Calculated properties

## Tb$_2$MgGe$_2$ (terbium magnesium germanide) in P4/mbm, No. 127
r2SCAN with spin–orbit coupling results
remark: The undoped crystal's own electrons and holes change the coefficient by 10 μV/K or more up to 10²¹ per cm³ at 300 K, up to 10²¹ at 600 K and up to 10²¹ at 900 K, and the second set's often at heavier doping and lower temperature too. Those values hang on the overlap, and on giving electrons and holes the same relaxation time. r2SCAN can close a real gap. In the DFT code and without spin-orbit coupling, HSE06 gives these bands no gap
Seebeck coefficient S (undoped, DOS scattering, 300 K): 7 μV K⁻¹
Seebeck coefficient S (undoped, DOS scattering, 600 K): 8 μV K⁻¹
Seebeck coefficient S (undoped, DOS scattering, 900 K): 7 μV K⁻¹

## TlNpBr$_6$ (thallium neptunium bromide) in C2/m, No. 12
r2SCAN+rVV10 results
E$_{hull}$: 61 meV atom⁻¹
cohesive energy: 3.24 eV/atom
crystal density: 5.40 g/cm^3
formation energy with SOC: -1.203 eV/atom

## Mg$_{24}$HgZn$_4$Ni$_3$O$_{32}$ in I4/mmm, No. 139
r2SCAN+U results
crystal density: 4.71 g/cm^3
energy above the lowest-energy combination of other phases: 42 meV atom⁻¹

## Ba$_2$LuRuO$_6$ (barium lutetium ruthenium oxide) in Fm-3m, No. 225, evaluated at temperature T = 300 K
r2SCAN meta-GGA results
frequency at 50% cumulative lattice thermal conductivity: 75 cm^-1
frequency at 90% cumulative lattice thermal conductivity: 175 cm^-1

## ScV$_2$O$_6$ (scandium vanadium oxide) in Cm, No. 8
r2SCAN+U and HSE06 results
elastic stiffness C11: 235 GPa
elastic stiffness C12: 94.1 GPa
elastic stiffness C13: 94.3 GPa
elastic stiffness C22: 281 GPa
elastic stiffness C23: 97.3 GPa
elastic stiffness C33: 196 GPa

## intermetallic Ca$_3$LaZn$_4$ in P4/mmm, No. 123
r2SCAN meta-GGA results
electronic DOS at the Fermi energy: 0.52 per eV per atom

## Tl$_3$AsSe$_3$ in R3m, No. 160
HSE06+D3 results
single-crystal elastic constant C33: 40.0 GPa
single-crystal elastic constant C44: 10.1 GPa
single-crystal elastic constant C66: 11.8 GPa
experimental value: C33 37.2 GPa (acoustic velocity), C44 8.15 GPa (acoustic velocity)

## Ta$_4$MoSe$_{10}$ (tantalum molybdenum selenide) in Cm, No. 8, neutral tantalum vacancy (site 1 of 4), 45 atoms per supercell
HSE06+D3(BJ) results
electronic density of states near the Fermi level (within about 0.4 eV): 0.433 states/eV per atom

## glassy Ta–Te–O (25.3 at.% Ta, 3.8 at.% Te and 70.9 at.% O)
r2SCAN+rVV10 results
remark: a learned potential made the glass
harmonic lattice specific heat C$_V$ at 500 K: 0.354 kJ/(kg K)
harmonic lattice specific heat C$_V$ at 600 K: 0.367 kJ/(kg K)

## Au$_2$Sb$_3$ (gold antimonide) in R-3m, No. 166
r2SCAN+rVV10 results
gold 5d occupation number per atom: 9.6
barycentre of the filled part of the Au 5d band referenced to the Fermi energy: -5.09 eV
antimony 5s occupation number per atom: 1.8
barycentre of the filled part of the Sb 5s band referenced to the Fermi energy: -9.22 eV
antimony 5p occupation number per atom: 3.3
barycentre of the filled part of the Sb 5p band referenced to the Fermi energy: -3.31 eV

## ScSe (scandium selenide) in P6$_3$/mmc, No. 194, constrained to the ScTe lattice
r2SCAN+rVV10 results
single-crystal elastic constant C33: 72.13 GPa
single-crystal elastic constant C44: 30.33 GPa
isotropic Poisson ratio (VRH): 0.154
longitudinal sound speed in the polycrystalline material: 3.982 km s⁻¹
transverse wave speed c$_T$ in a polycrystalline solid: 2.547 km s⁻¹
Debye characteristic temperature from elastic data: 283.2 K

## SrIr2Al9 in I41/amd
r2SCAN meta-GGA results
volume: 16.9 A^3/atom

## RbAuI$_3$ (rubidium gold iodide) in C2/m, No. 12, using the r2SCAN-rVV10 relaxed structure
HSE06 hybrid DFT results
calculated band gap E$_g$: 0.85 eV
experimental value: band gap 1.11 eV (distorted double perovskite, monoclinic, powder absorption spectroscopy)

## LaCrO3 in R-3c
PBEsol+DMFT results
remark: not the ground state
maximum PM-phase persistent d-shell moment: 2.884 μ_B
max. instantaneous d moment: 3.029 μ_B

## FeOCl-type TiNI, nitrogen-on-iodine antisite
HSE06 hybrid DFT results
remark: further charges may be stable
(0/−2) thermodynamic transition level above the valence band edge: 0.37 eV
(0/−2) thermodynamic transition level below the conduction band edge: 0.18 eV

## Ta2MnRu3 in P4/mmm
r2SCAN meta-GGA results
Bader volume averaged over Ta sites: 12.9 Å3
Bader volume averaged over Mn sites: 11.3 Å3
Bader volume averaged over Ru sites: 18.2 Å3

## W(110) on MoO2(100) (tugarinovite structure)
r2SCAN+rVV10 results
interfacial separation: 1.50 angstrom

## intermetallic Ru$_3$Rh$_{13}$ in Amm2, No. 38
r2SCAN meta-GGA results
Bader volume averaged over Ru sites: 13.4 Å3
Bader volume averaged over Rh sites: 13.7 Å3

## Ba4Ti3O10 in Fmm2, (110) surface, ending in half a plane of O over half a plane of O, BaO, Ti, half a plane of O and BaO, from the bulk band edges
r2SCAN meta-GGA results
E$_{vac}$ − E$_{VBM}$: 5.63 eV

## Sr3Hg12TeS14 in C2
r2SCAN+rVV10 results
volume: 25.6 A^3/atom

## ordered MgSe$_{0.8}$S$_{0.2}$ in Immm, No. 71, aluminum atom occupying a magnesium lattice site, lattice site 2a (0 0 0), growth environment most favourable for its incorporation
r2SCAN with HSE06 band edges results
remark: further charges may be stable
defect formation enthalpy with the Fermi energy at midgap: 0.13 eV

## Ta$_4$RuC$_2$ (tantalum ruthenium carbide) in Cmcm, No. 63
r2SCAN meta-GGA results
main component V$_{zz}$ of the EFG tensor at Ru: 8.57 ×10²¹ V/m²
ruthenium electric field gradient (EFG) asymmetry parameter: 0.84
absolute value of the nuclear quadrupole coupling constant of ruthenium: 95.3 MHz
highest NQR transition frequency for Ru: 25.9 MHz
main component V$_{zz}$ of the EFG tensor at C: -0.31 ×10²¹ V/m²
carbon electric field gradient (EFG) asymmetry parameter: 0.32

## Mg4TiN4 in P-1, Al on Ti's site
r2SCAN with HSE06 band edges results
remark: further charges may be stable
zero-phonon energy for electron capture at a centre of charge 0: 1.85 eV
relaxation energy E$_{rel}$ (electron capture, initial charge 0): 0.60 eV
mean energy of the phonons coupled to electron capture by a center of charge 0: 65 meV
lower bound on the HR factor for electron capture at charge 0: 9.2
classical activation energy for non-radiative electron capture by a centre of charge 0: 0.65 eV
peak emission energy E$_{em}$ for electron capture at charge 0 (if radiative): 1.25 eV

## Na$_5$Hf$_2$F$_{13}$ (sodium hafnium fluoride) in C2/m, No. 12, tantalum atom occupying a hafnium lattice site
r2SCAN with HSE06 band edges results
(+1/0) thermodynamic transition level above the valence band edge: 6.31 eV
(+1/0) thermodynamic transition level below the conduction band edge: 2.71 eV
(0/−1) thermodynamic transition level above the valence band edge: 7.90 eV

## La$_2$Ta$_2$O$_5$Se$_2$ in I4/mmm, No. 139, neutral tantalum vacancy, pure-element reservoirs, 33-atom supercell
r2SCAN meta-GGA results
ΔE$_f$: -0.67 eV

## Zr3NiAgCuAl3 in P-6
vdW-DF-C09 results
electronic density of states near the Fermi level (within about 0.2 eV): 0.542 states/eV per atom

## SrNbV$_2$O$_8$ (strontium niobium vanadium oxide) in P-3m1, No. 164
r2SCAN+U results
avg. Bader charge (Sr): 1.70 e
avg. Bader charge (Nb): 2.81 e
avg. Bader charge (V): 2.24 e
avg. Bader charge (O): -1.12 e

## intermetallic SrPdIn$_2$ in Cmcm, No. 63
r2SCAN+rVV10 results
average vacancy-set energy: 1.19 eV

## Rb$_2$Ba$_3$I$_8$ (rubidium barium iodide) in C2/m, No. 12
r2SCAN+rVV10 results
rubidium 4p occupation number per atom: 6.0
VBM-referenced center of mass of the occupied Rb 4p partial DOS: -9.54 eV
barium 5p occupation number per atom: 6.0
VBM-referenced center of mass of the occupied Ba 5p partial DOS: -11.83 eV
iodine 5p occupation number per atom: 5.8
VBM-referenced center of mass of the occupied I 5p partial DOS: -0.70 eV

## AgAsS$_2$ in C2/c, No. 15
r2SCAN shifted to the HSE06 gap results
calculated optical absorption onset relative to E$_g$: 0.09 eV
photon energy at which the direct absorption coefficient reaches 10 μm⁻¹: 2.18 eV
direct optical absorption coefficient α at λ = 589 nm: 7.3 per μm
maximum theoretical PV efficiency for a 0.5-micrometer-thick absorber (direct absorption only): 29.0 %

## SrGe$_3$Se$_4$ in Pm, No. 6
r2SCAN+rVV10 and r2SCAN results
remark: signs depend on the cell's orientation
piezoelectric polarisation per unit strain, e$_{31}$: 0.40 C m⁻²
piezoelectric polarisation per unit strain, e$_{32}$: -0.23 C m⁻²
piezoelectric polarisation per unit strain, e$_{33}$: -0.69 C m⁻²
piezoelectric polarisation per unit strain, e$_{35}$: -0.19 C m⁻²

## intermetallic CaAu$_2$Zn$_2$ in I4/mmm, No. 139
r2SCAN meta-GGA results
G: 15.8 GPa
Young modulus: 44.4 GPa
Poisson's ratio σ: 0.41
crystal density: 9.43 g/cm^3
modulus of hydrostatic compression: 74.4 GPa
universal anisotropy: 1.4